Computed values

With PBEsol, we obtain for Cu2Zn3 [P-3m1] a lowest ω_opt(Γ) (< 0 if imaginary) of 82.00 1/cm, an ab-plane electron-phonon resistivity at 300 K of 10.56 μΩ·cm, a c-axis resistivity due to electron-phonon scattering at 300 K of 11.03 μΩ·cm, a total EPC strength λ of 0.689 and a mean free path of electrons at 300 K of 7.796 nm. When Cu0.4Zn0.6 (alloy, γ, I-43m) is measured, the resistivity is 12 μΩ cm (298 K, approximate, read from composition curve). Calculations on GdInF6 [Fm-3m] with r2SCAN yield a V/N of 20 Å³/atom. With r2SCAN+rVV10 with HSE06 band edges, we obtain for SrBi2O4 (100) on top of PbBrF (001) a hole barrier from SrBi2O4 into PbBrF of 2.10 eV and an electron barrier from PbBrF into SrBi2O4 of 2.37 eV. Calculations on YAlHf2O7 [Cmcm] with r2SCAN yield a V/N of 11 Å³/atom. With HSE06, we obtain for a random alloy of Sn0.485Ti0.515Se2 [P-3m1] a calculated band gap Eg of 0.6 eV. With r2SCAN+rVV10, we obtain for CuZnCr4Te8 [F-43m] an average Bader volume of Cu of 17.0 Å³, an average Bader volume of Zn of 16.9 Å³, an average Bader volume of Cr of 12.1 Å³ and an average Bader volume of Te of 34.1 Å³. Calculations on NiBe2Al4 [Cmcm] with PBEsol yield a modulus of rigidity of 63 GPa and an elastic modulus of 160 GPa. With r2SCAN, we obtain for trigonal lithium hexafluorozirconate (remark: without LO-TO splitting) an ω_max(Γ) of 579 1/cm. With r2SCAN, we obtain for Zn2Si2SbAs3 [C2] an averaged Zn self-IFC of 103 N/m, an averaged Si self-IFC of 197 N/m, an averaged Sb self-IFC of 174 N/m and an averaged As self-IFC of 173 N/m. Calculations on FePb4 [P4/mcc] (on the lattice of FeSn4) with PET-OMat-S (machine-learned potential) (remark: doubtful: it relaxed to a cell whose proportions differ from the given one's by over 8%) yield a bulk elastic modulus of 78 GPa. Calculations on ZrAgAl [Pnma] with r2SCAN yield a real part of the dielectric constant at a wavelength of 633 nm of -2.2 and an ε2 at 633 nm of 18. With HSE06, we obtain for LuInGa [P-6m2] a formation energy of -0.5 eV atom⁻¹. With r2SCAN with HSE06 band edges, we obtain for Li_Sr in orthorhombic strontium zirconate [Pnma] (growth conditions giving the lowest defect formation energy) a formation energy E_f of the defect with charge +1 for a Fermi level at the top of the valence band of 1.62 eV, a formation energy E_f of the defect with charge 0 for a Fermi level at the top of the valence band of 2.26 eV and a formation energy E_f of the defect with charge -1 for a Fermi level at the top of the valence band of 3.11 eV. Calculations on K2Re3S6 [C2/c] with r2SCAN yield a V/N of 22 Å³/atom. Experimentally, it has a volume of 21.43 Å³/atom (diffraction). With rMS-RPBEl, we obtain for Mg4Al2Ta2SeN7 [Cc] (middle pair) (remark: doubtful: it includes the strain energy of another functional's geometry) a binding energy Eb of the defect pair (negative for attraction) of -0.786 eV. Calculations on H_i in CuAlP2Se6 [R3] with r2SCAN+rVV10, against HSE06's band edges yield a donor energy level below the bottom of the conduction band of 1.11 eV, an acceptor ionization energy ΔEA from the valence band edge of 1.26 eV, a deepest defect transition level, from the nearer of the VBM and CBM of 1.11 eV and a defect formation energy of the +1 hydrogen interstitial at the valence band edge with respect to gaseous H2 of 0.29 eV. With r2SCAN, we obtain for Ti6RhGa [F4132] a calculated density of 6.01 g/cc, an energy above the lowest-energy combination of other phases of 5 meV atom⁻¹, an atomization energy per atom of 4.97 eV atom⁻¹ and a total DOS at the Fermi energy of 0.93 per eV per atom. With r2SCAN, we obtain for Al5As2PSe3 [Pmm2] a NLO coefficient d_powder of 14.3 pm/V, a d_max for E(2ω) ∥ E(ω) of 19.6 pm/V and a Miller's ratio of 0.084 pm/V. With r2SCAN, we obtain for FeCo3 [Fm-3m] a maximum local magnetic moment of 2.94 μ_B, a net magnetization of 2.24 T, an absolute DOS spin polarization at EF of 71 % and an energy change from FM to the most stable non-FM ordering of 290 meV per magnetic atom. Calculations on CaLaPt [P4/mmm] with r2SCAN yield an electric field gradient Vzz at Ca of -5.61 ×10²¹ V/m², a quadrupole asymmetry parameter for calcium of 0.00, a magnitude of CQ(Ca) of 5.54 MHz, a highest Ca NQR frequency of 1.19 MHz, an electric field gradient Vzz at La of 7.09 ×10²¹ V/m² and a quadrupole asymmetry parameter for lanthanum of 0.00. Calculations on Na5Sn2 [R-3m] with r2SCAN yield a percent a-axis strain at 1% volumetric strain of 0.33 and a Δc/c0 in percent at a ΔV/V0 of 1% of 0.34. Calculations on SrW2O6 [C2/m] with HSE06 yield a calculated band gap Eg of 2.6 eV. Calculations on Ti6CoGe2 [P-62m] with r2SCAN yield a magnitude of CQ(Ge) of 49.5 MHz and a highest Ge NQR frequency of 8.25 MHz. With r2SCAN, we obtain for WRuPd [Cmcm] (remark: metallic, and in good metals electrons carry most of the heat) a ratio of bulk to shear moduli (K/G) of 3.00, a P-wave velocity VP of 5.23 km s⁻¹, a transverse speed of sound of 2.51 km s⁻¹, a Debye velocity of 2.83 km s⁻¹, a Debye characteristic temperature of 344 K and a κph,min of 0.95 W/m·K. With r2SCAN, we obtain for CaPt2Zn2 [I4/mmm] a C11 of 145 GPa, a C12 of 64.3 GPa, a C13 of 99.8 GPa, a C33 of 202 GPa, a C44 of 36.4 GPa and a C66 of 39.5 GPa. With r2SCAN+D3(BJ), we obtain for V_N^0 (site 6 of 8) in Sc5In2GaN8 [Cm] (32-atom host supercell) a calculated maximum bandgap in the neighbourhood of the Fermi energy of 1.018 eV and a calculated energy gap between occupied and unoccupied states of 0.000 eV. Calculations on V2Fe2Au [P4/mbm] with r2SCAN yield a site-resolved magnetic moment (V) of -1.52 μ_B and a site-resolved magnetic moment (Fe) of 2.30 μ_B. Calculations on Ni2In2Sb [P-3m1] with HSE06 yield a lowest ω_opt(Γ) (< 0 if imaginary) of 83.68 1/cm. With r2SCAN, we obtain for Y2RhIrGe2 [Pmc21] an electronic DOS at the Fermi energy of 0.35 per eV per atom. With GW (G0W0@PBEsol), we obtain for B2 CoGa [Pm-3m] (+3% biaxial strain in the (111) plane) a calculated band gap Eg of 0.0 eV. Calculations on RbAg(SO4)2 [P-1] with r2SCAN yield an electric field gradient Vzz at S of -4.15 ×10²¹ V/m², a quadrupole asymmetry parameter for sulfur of 0.82, a magnitude of CQ(S) of 6.96 MHz and a highest S NQR frequency of 3.85 MHz. Calculations on RbCsS [F-43m] with r2SCAN yield a formation energy of -1.2 eV atom⁻¹.